Calculated properties

KLiFe2O4 [R3] by DFT (r2SCAN) → maximum local moment m_max 3.51 Bohr magnetons, J_s 0.00 T, energy gain of the FM state over the most stable alternative spin configuration -446 meV per magnetic atom
SrDyV₂O₆ [P1̄] by r2SCAN+U (remark: 4f moments left out) → maximum local moment m_max 1.39 Bohr magnetons, J_s 0.00 T, energy gain of the FM state over the most stable alternative spin configuration -1.9 meV per magnetic atom
Ca₄Gd₃I₁₇ [P1] by DFT (r2SCAN) (remark: the magnetic order is undecided) → maximum local moment m_max 7.01 Bohr magnetons, J_s 0.21 T, energy gain of the FM state over the most stable alternative spin configuration 0.0 meV per magnetic atom
dipotassium hexachlororhenate (K₂ReCl₆) [P4/mmm] by r2SCAN+rVV10 → maximum local moment m_max 1.85 Bohr magnetons, J_s 0.15 T, abs((N_↑ − N_↓)/(N_↑ + N_↓)) at E_F 100 %, energy gain of the FM state over the most stable alternative spin configuration 11 meV per magnetic atom [observed: K2ReCl6 (Fm-3m): ordered moment = 2.6 μB (for Re, neutron diffraction)]
titanium(II) chloride (TiCl₂) [P3̄m1] by hybrid DFT (HSE06) → maximum local moment m_max 1.53 Bohr magnetons, J_s 0.00 T, energy gain of the FM state over the most stable alternative spin configuration -38 meV per magnetic atom
MnB2O4 [C2] by r2SCAN+U → maximum local moment m_max 4.26 Bohr magnetons, J_s 0.00 T
La₃Y₂Sb₃As [P6₃/mcm] by DFT (r2SCAN) → maximum local moment m_max 0.50 Bohr magnetons, J_s 0.12 T, abs((N_↑ − N_↓)/(N_↑ + N_↓)) at E_F 18 %, energy gain of the FM state over the most stable alternative spin configuration 30 meV per magnetic atom
RbPd₂F₅ [Imma] by DFT (r2SCAN) → maximum local moment m_max 1.36 Bohr magnetons, J_s 0.00 T, energy gain of the FM state over the most stable alternative spin configuration -16 meV per magnetic atom
NiFeS [Cmcm] by r2SCAN+rVV10 → maximum local moment m_max 2.97 Bohr magnetons, J_s 0.00 T, abs((N_↑ − N_↓)/(N_↑ + N_↓)) at E_F 0.0 %, energy gain of the FM state over the most stable alternative spin configuration -31 meV per magnetic atom
NiMn₂O₆ [Pnnm] by r2SCAN+U → maximum local moment m_max 2.57 Bohr magnetons, J_s 0.00 T, energy gain of the FM state over the most stable alternative spin configuration -32 meV per magnetic atom
SrMn₂Sb₂ [P3̄m1] by DFT-PBE → maximum local moment m_max 3.85 Bohr magnetons, J_s 0.00 T, abs((N_↑ − N_↓)/(N_↑ + N_↓)) at E_F 0.0 %, energy gain of the FM state over the most stable alternative spin configuration -318 meV per magnetic atom
ReMnAl₂ [P4mm] by DFT (r2SCAN) → maximum local moment m_max 2.21 Bohr magnetons, J_s 0.00 T, abs((N_↑ − N_↓)/(N_↑ + N_↓)) at E_F 0.0 %, energy gain of the FM state over the most stable alternative spin configuration -144 meV per magnetic atom
ThIr₃B₂ [P6/mmm] by r2SCAN+rVV10 → maximum local moment m_max 0.11 Bohr magnetons, J_s 0.03 T, abs((N_↑ − N_↓)/(N_↑ + N_↓)) at E_F 10 %, energy gain of the FM state over the most stable alternative spin configuration 5 meV per magnetic atom
tolbachite (copper dichloride) by DFT (r2SCAN) → maximum local moment m_max 0.57 Bohr magnetons, J_s 0.00 T, energy gain of the FM state over the most stable alternative spin configuration -11 meV per magnetic atom [observed: ordered moment = 0.5 μB (monoclinic layered, for Cu, 2 K, neutron powder diffraction)]
MnCrBr₄ [P2₁2₁2] by r2SCAN+U+rVV10 → maximum local moment m_max 4.51 Bohr magnetons, J_s 0.00 T, energy gain of the FM state over the most stable alternative spin configuration -14 meV per magnetic atom
KGd2CrS5 [Cmcm] by DFT-PBE → maximum local moment m_max 6.85 Bohr magnetons, J_s 0.00 T, energy gain of the FM state over the most stable alternative spin configuration -13.8 meV per magnetic atom
GdHSe [P6̄m2] by DFT (r2SCAN) → maximum local moment m_max 6.86 Bohr magnetons, J_s 0.00 T, energy gain of the FM state over the most stable alternative spin configuration -4 meV per magnetic atom
manganic fluoride (MnF₃) [Imma] by r2SCAN+U → maximum local moment m_max 3.47 Bohr magnetons, J_s 0.84 T, abs((N_↑ − N_↓)/(N_↑ + N_↓)) at E_F 100 %, energy gain of the FM state over the most stable alternative spin configuration 117 meV per magnetic atom [observed: MnF3 (monoclinic, C2/c): ordered moment = 4 μB (for Mn, 4.2 K)]
YFe₈Si₄ [I4/mmm] by DFT (r2SCAN) → maximum local moment m_max 2.68 Bohr magnetons, J_s 1.33 T, abs((N_↑ − N_↓)/(N_↑ + N_↓)) at E_F 45 %, energy gain of the FM state over the most stable alternative spin configuration 6 meV per magnetic atom
Lu₄ReTe₂ [R3̄m] by r2SCAN+rVV10 → maximum local moment m_max 0.21 Bohr magnetons, J_s 0.06 T, abs((N_↑ − N_↓)/(N_↑ + N_↓)) at E_F 14 %, energy gain of the FM state over the most stable alternative spin configuration 5 meV per magnetic atom
TaCo₃ [R3̄m] by DFT (r2SCAN) → maximum local moment m_max 0.96 Bohr magnetons, J_s 0.46 T, abs((N_↑ − N_↓)/(N_↑ + N_↓)) at E_F 88 %, energy gain of the FM state over the most stable alternative spin configuration 12 meV per magnetic atom
cobalt monoboride (CoB) [I4₁/amd] by DFT (r2SCAN) → maximum local moment m_max 0.34 Bohr magnetons, J_s 0.23 T, abs((N_↑ − N_↓)/(N_↑ + N_↓)) at E_F 26 %, energy gain of the FM state over the most stable alternative spin configuration 6.6 meV per magnetic atom
Ra2LaReO6 [Fm-3m] by hybrid DFT (HSE06) → maximum local moment m_max 0.90 Bohr magnetons, J_s 0.00 T, energy gain of the FM state over the most stable alternative spin configuration -20 meV per magnetic atom
NiIr7 [P-6m2] by r2SCAN+rVV10 (remark: the magnetic order is undecided) → maximum local moment m_max 0.54 Bohr magnetons, J_s 0.08 T, abs((N_↑ − N_↓)/(N_↑ + N_↓)) at E_F 10 %, energy gain of the FM state over the most stable alternative spin configuration 1 meV per magnetic atom